When hexagonal La2Mg6Zn3 (P-62m) is calculated with DFT-r2SCAN, the mean Bader basin volume (La) is 27.1 Å³ and the mean Bader basin volume (Zn) is 41.3 Å³. We ran r2SCAN+rVV10 on a Pm-3m NbIr3(111)/Pm-3m HfIr3(111) stack and found that its work of separation is 6.43 J/m², its shortest distance across is 2.69 Å and its contact potential is 0.402 eV. When hexagonal RbPbAs (P63mc) is calculated with r2SCAN+rVV10, the gap slope with pressure is 23.0 meV/GPa, the theoretical gap slope with log volume is -0.58 eV, the theoretical least direct gap slope with log volume is -0.47 eV and the hydrostatic bulk modulus is 25.3 GPa. We ran DFT-PBEsol on trigonal Ti2Mn4Al3 (P-3m1) and found that its volume is 12.7 Å³ per atom. We ran DFT-r2SCAN on Ru2SeS3 (P21) and found that its energy above hull is 25 meV/atom, its cohesive energy is 4.63 eV/atom and its density is 6.69 g/cm³. When monoclinic Y4PS2 (C2/m) is calculated with DFT-r2SCAN, the unscreened plasma energy of free electrons is 2.37 eV, the least unscreened plasma energy over polarisations is 2.13 eV, the lowest plasmon is 15.62 eV, the sunlight absorbed by an opaque piece is 56 %, the daylight through a 10 nm film is 51 % and the width of hyperbolic range is 0.00 eV. We ran DFT-HSE06 on BaLa4S6 (Cmcm) and found that its theoretical band gap is 0.00 eV. When Ga3N2As (P3m1) is calculated with MS2, the density of states within about 0.2 eV of the Fermi level is 0.105 states/eV per atom. When tetragonal PbGeTe4 (I422) is calculated with r2SCAN+SOC, the volume is 31.3 Å³ per atom. We ran DFT-HSE06 on monoclinic InGaTe3 (Cc) and found that its theoretical band gap is 1.50 eV. We ran r2SCAN+rVV10 shifted to the HSE06 gap on SbICl6 (P-1) and found that its refractive index at long wavelengths is 1.99, its electronic permittivity is 3.95, its refractive index at 589 nm is 2.17, its birefringence at long wavelengths is 0.447, its birefringence at 589 nm is 0.632 and its onset of direct absorption at 1 per μm is 2.29 eV. When Fd-3m YPt2(100) on top of Pnma Sr2Sn(001) is calculated with r2SCAN+rVV10 with HSE06 band edges (remark: this method failed a lab check: a barrier's change between two metals on one substrate), the electron barrier is 0.36 eV and the hole barrier is 0.17 eV. When hexagonal NaNbO2 (P63/mmc) is calculated with DFT-r2SCAN, the static permittivity is 10.7. When orthorhombic Cr6FeCoB4 (Amm2) (-0.8% (001) biaxial strain) is calculated with N12, the density of states within about 0.4 eV of the Fermi level is 0.806 states/eV per atom. When hole transport in tetragonal Ba2Ca2BiPO (I4mm) is calculated with r2SCAN + SOC (remark: The undoped crystal's own electrons and holes change the coefficient by 10 μV/K or more up to 10¹⁸ per cm³ at 300 K, up to 10¹⁹ at 600 K and up to 10¹⁹ at 900 K, and the second set's often at heavier doping and lower temperature too. Those values hang on the gap, and on giving electrons and holes the same relaxation time. r2SCAN usually makes a gap too narrow. HSE06 gives these bands a gap of 0.37 eV), the highest power factor over relaxation time (300 K) is 4.3 ×10¹⁰ W/(m K² s), the highest power factor over relaxation time (600 K) is 9.0 ×10¹⁰ W/(m K² s) and the highest power factor over relaxation time (900 K) is 12 ×10¹⁰ W/(m K² s). We ran DFT-HSE06 on orthorhombic Cu2CdO3 (Pmmn) and found that its theoretical band gap is 2.51 eV. When tetragonal Zn5Al2S8 (I-4m2) (calculated at 600 K) is calculated with DFT-r2SCAN, the lattice thermal conductivity is 5.3 W/(m K), the isotopically pure lattice thermal conductivity is 5.3 W/(m K), the lattice thermal conductivity in 100 nm grains is 2.9 W/(m K), the lattice thermal diffusivity is 2.6 mm²/s, the isochoric heat capacity is 2.00 MJ/(m³ K) and the heat capacity weighted anharmonic linewidth percent of frequency is 2.3. When PbSb2O6-type SrSb2O6 is calculated with DFT-HSE06, the theoretical band gap is 4.88 eV. In the lab, it shows a band gap of 5.0 eV (powder, optical). When LaMgPd2Si2 (P-3m1) is calculated with DFT-r2SCAN, the mean Bader basin volume (La) is 22.7 Å³, the mean Bader basin volume (Mg) is 5.3 Å³, the mean Bader basin volume (Pd) is 22.5 Å³ and the mean Bader basin volume (Si) is 19.8 Å³. When orthorhombic GaH2Cl3 (Cmcm) is calculated with r2SCAN+rVV10, the electron mass (along c) is 0.54 m_e, the electron mass (along a) is 0.93 m_e and the electron mass (along b) is 5.2 m_e. We ran HSE06 + SOC on negative charge carriers (e⁻) in stannite Cu2ZnGeS4 and found that its highest power factor over relaxation time (with a coefficient of at least 100 microvolt per K, 300 K) is 1.9 ×10¹⁰ W/(m K² s) and its highest power factor over relaxation time (with a coefficient of at least 100 microvolt per K, 600 K) is 15 ×10¹⁰ W/(m K² s). We ran DFT-r2SCAN on defect stannite ZnGa2Se4 (calculated at 600 K) and found that its lattice thermal conductivity (a) is 4.6 W/(m K), its lattice thermal conductivity (b) is 4.6 W/(m K) and its lattice thermal conductivity (c) is 4.0 W/(m K). When monoclinic C12H13ClO (Cc) is calculated with r2SCAN+rVV10, the electrons per atom (filled shells, C 2p) is 2.8, the band centre from the valence band top (filled shells, C 2p) is -5.16 eV, the electrons per atom (filled shells, H 1s) is 0.7, the band centre from the valence band top (filled shells, H 1s) is -5.59 eV, the electrons per atom (filled shells, O 2p) is 4.1 and the band centre from the valence band top (filled shells, O 2p) is -5.62 eV. We ran PBEsol+SOC on InRhCo2C (P4/mmm) and found that its density of states within about 0.2 eV of the Fermi level is 0.507 states/eV per atom. We ran r2SCAN+rVV10 shifted to the HSE06 gap on cubic SrCaAuAs (F-43m) and found that its direct absorption at 589 nm is 36 per μm and its efficiency of an ideal solar cell 0.5 μm thick by direct absorption is 18.0 %. When holes in YPSe3S (P-1) is calculated with HSE06 + SOC, the Seebeck coefficient at 300 K (doping 1e+18 per cm³) is 576 μV/K, the Seebeck coefficient at 300 K (doping 1e+19 per cm³) is 380 μV/K, the Seebeck coefficient at 300 K (doping 1e+20 per cm³) is 196 μV/K and the Seebeck coefficient at 300 K (doping 1e+21 per cm³) is 64 μV/K. When NbNi2TeSe2 (P21/m) is calculated with r2SCAN+rVV10, the plasma frequency is 1.82 eV, the rms Fermi velocity is 2.08 ×10⁵ m/s, the resistivity times mean free path is 33.6 ×10⁻¹⁶ Ω m², the lowest plasma frequency is 1.03 eV, the highest plasma frequency is 2.50 eV and the resistivity times mean free path along best axis is 19.7 ×10⁻¹⁶ Ω m². When RbMg4AsP2 (P4/mmm) is calculated with DFT-HSE06, the theoretical band gap is 1.75 eV. When rhombohedral Ba4SrTe5 (R-3m) (+1.2% uniaxial deformation along [0001]) is calculated with DFT-r2SCAN, the lowest optical phonon at the zone centre (negative if imaginary) is 34.76 cm⁻¹. We ran DFT-r2SCAN on orthorhombic RhAsS (Pca21) and found that its mean Bader basin volume (Rh) is 15.3 Å³, its mean Bader basin volume (As) is 16.3 Å³ and its mean Bader basin volume (S) is 17.4 Å³. When VSnO2 (R-3m) is calculated with DFT-r2SCAN, the volume is 13.5 Å³ per atom. We ran DFT-HSE06 on double perovskite Sr2ZnWO6 (P21/c) and found that its theoretical band gap is 4.61 eV.